Calculated properties

Ag3 As1 O4 (space group P-43n) was studied in r2SCAN, where its atomic volume equals 14.5 Å3/atom. Experiment gives it a volume of 14.31 Å³/atom (diffraction). wurtzite GaN (space group P63mc) (-1.6% biaxial strain in the (11-20) plane) was studied in PBEsol, where its atomic volume equals 11.1 Å3/atom. Experiment gives unstrained GaN (P63mc) a volume of 11.52 Å³/atom (diffraction).